DFT results

Experiment gives TaCo3 (Pm-3m) a volume of 12.36 Å³/atom (diffraction). When tetragonal TaCo3 in I4/mmm is calculated with r2SCAN meta-GGA, the V/N is 12 Å^3/atom.
When a-Ga5As30Sb15Se50 (at.%) is calculated with r2SCAN with HSE06's shift (remark: a learned potential made the glass; this method failed a lab check: Tauc gap, between like materials), the theoretical E_Tauc is 1.326 eV.